DFT results

* AgTi$_{3}$Se$_{6}$ (space group R$\bar{3}$, rhombohedral): r2SCAN compression modulus 45 GPa
* Pb$_{2}$SeS (space group P4/mmm, tetragonal), (3+3) SL: PBEsol compression modulus 57 GPa
* BaB$_{2}$S$_{6}$ (space group Cmce, orthorhombic): r2SCAN compression modulus 32 GPa
* La$_{2}$Cu$_{3}$Ga$_{4}$Al (space group P$\bar{4}$m2, tetragonal): r2SCAN compression modulus 91 GPa
* eta-carbide W$_{3}$Mn$_{3}$C: r2SCAN compression modulus 206 GPa
* zinc-blende copper monochloride: HSEsol compression modulus 56 GPa; vs lab value: bulk modulus 38.1 GPa (powder, high-pressure neutron diffraction)
* dithulium trisulfide (space group P2/m, monoclinic): r2SCAN compression modulus 37 GPa
* ZnV$_{7}$O$_{12}$ (space group P1, triclinic): r2SCAN+U compression modulus 207 GPa
* LaPtCu$_{2}$ (space group R3m, rhombohedral): PBEsol compression modulus 97 GPa
* BaCu4As3 (space group P4/mmm): r2SCAN compression modulus 73 GPa
* AgCuRuO$_{4}$ (space group Imma, orthorhombic): r2SCAN compression modulus 130 GPa
* BaZnSn$_{3}$ (space group I4mm, tetragonal): r2SCAN compression modulus 46 GPa